First-principles data

With r2SCAN, from the Fermi surface, we obtain for B2 osmium monosilicide an average plasma frequency ω_p of 6.18 eV.

Calculations on 1T'-TaTe2 (C2/m) with r2SCAN+rVV10, from the Fermi surface yield an average plasma frequency ω_p of 2.29 eV. In the lab, it shows a plasma energy of 2.83 eV (in the basal plane, 300 K, ab-plane reflectance).